Computed values

compound  space group  system  measured  functional  remark  calculated VBM–CBM gap [eV]
In7P3AsSb3  R3m, #160  -  -  HSE12+SOC  -  0.00
Mg5Y  P4/mmm  -  -  HSEsol  -  0.00
Cs2TeCl4I2  I4/mmm, #139  P = 3 GPa  -  HSE06  -  1.97
PdSi2  Fm-3m  -  -  HSE06  -  0.00
CaBi2SnO6  R3, #146  -  -  HSE06  -  4.23
TaAs  I41md  -  -  HISS  -  0.00
C24H26N4O6S2  P-1, #2  -  -  HSE06  -  2.62
LaY4Se5  R-3m  (11-20) surface, 4.0 Å film  -  HSEsol  -  0.00
TlKS  Pnma  -  -  LDA  doubtful: it relaxed to a cell whose proportions differ from the given one's by over 8%  1.11
Cu3PSe2S2  Pc, #7  -  -  DD-RSH-CAM with spin-orbit coupling  -  1.82
Rb2LiVS4  Fddd  -  -  HSE06  -  2.58
KAgAsCl6  C2  -  -  HSE06  -  0.00
NaSr3IrO6  R-3c  -  -  r2SCAN  -  0.16
Mg4HgZnO6  C2/m, #12  -  -  r2SCAN  -  2.00
GeAsSe  Pnna, #52  +2.25% [010] uniaxial strain  -  LDA  -  1.38
Ce3Ga3Ge2O10S3  P-62c, #190  -  -  B3LYP  -  3.29
Na6CdF12  R-3, #148  -  -  r2SCAN  -  0.00
ferroelectric LiNbO3  R3c  -  band gap = 4.0 eV (approximate value)  HSE06  -  5.12
Ti3Pd2Al  Cmmm, #65  -  -  r2SCAN  -  0.00
WTi2S6  P-31m, #162  -  -  HSE06  -  0.00
beta-Y2NCl3  -  -  -  HSE06  -  3.10
Li3Mo4O8  P2, #3  -  -  r²SCAN+U  -  1.43
2H-CuAlO2  -  (10-10) biaxial strain, ε = +1.5%  -  HSEsol  -  3.27
Sr2Ca2I3Br5  Cm  -  -  r²SCAN+D3(BJ)  -  4.51
Li8FeO6  P-1, #2  -  -  HSE06  -  2.14
kesterite Cu2ZnSnSe4  I-4, #82  shear strain of +3% between the [110] and [001] directions  unstrained Cu2ZnSnSe4 (I-4): band gap = 1.0 eV  HSE06  -  0.86
LiVO2F2  P21/c, #14  -  -  HSE06  -  3.73
Ga3As2Sb  Pmn21  -  -  revTPSS  -  0.00
ordered W0.5Mo0.5S0.25Se1.75  P3m1, #156  -  -  HISS  -  0.90
alpha-HfMo2O8  -  -  -  HSE06  -  4.67
FeZrCl6  P-31c, #163  -  -  r²SCAN+U+rVV10  -  2.74
ordered Hg0.5Zn0.5Se0.5S0.5  R3m, #160  -  -  HSE06  -  1.19